Simulation summary

SnS<sub>2</sub> (P2<sub>1</sub>/c, No. 14) by HSE06+D3 → mean S-site bond distance (CN = 2) 2.403 Å
NaK<sub>4</sub>At<sub>5</sub> (R-3m, No. 166), neutral astatine monovacancy (site 2 of 3), 30-atom cell by r²SCAN → mean outward displacement of first-shell atoms from the defect site -0.041 Å, maximum host-atom displacement Δr<sub>max</sub> 0.042 Å
scheelite-type VScO<sub>4</sub>, -2.4% uniaxial strain along [110] by GGA-PBEsol → V/N 10.2 Å³/atom [experiment: unstrained VScO4 (I41/amd): volume 11.72 Å³/atom (diffraction)]
MoWC<sub>2</sub> (Pmm2, No. 25) by the Boltzmann equation for a metal (r²SCAN, scaled by Ziman's formula, with PBEsol's spin-orbit correction) → r2SCAN Ziman electron-phonon resistivity at 77 K, SOC-corrected where applicable 0.63 μΩ·cm
Zn<sub>4</sub>AuSr<sub>2</sub>Si<sub>3</sub> (P-4m2, No. 115) by r²SCAN → calculated energy gap 0.00 eV
InHg<sub>2</sub>RbI<sub>4</sub> (P1, No. 1) by r²SCAN+rVV10 → average net Bader charge per Rb atom 0.84 e, average net Bader charge per Hg atom -0.03 e, average net Bader charge per In atom 1.12 e, average net Bader charge per I atom -0.47 e
δ′-Al<sub>3</sub>Li by B3LYP → ΔH<sub>f</sub> -0.18 eV/atom
Al<sub>2</sub>CuNiIr (P3m1, No. 156), at 3 GPa by PBEsol+DMFT (remark: doubtful: differences from other cells or methods may come from unequal k-meshes, smearings or other settings) → maximum PM-phase persistent d-shell moment 0.035 μB, max. instantaneous d moment 0.934 μB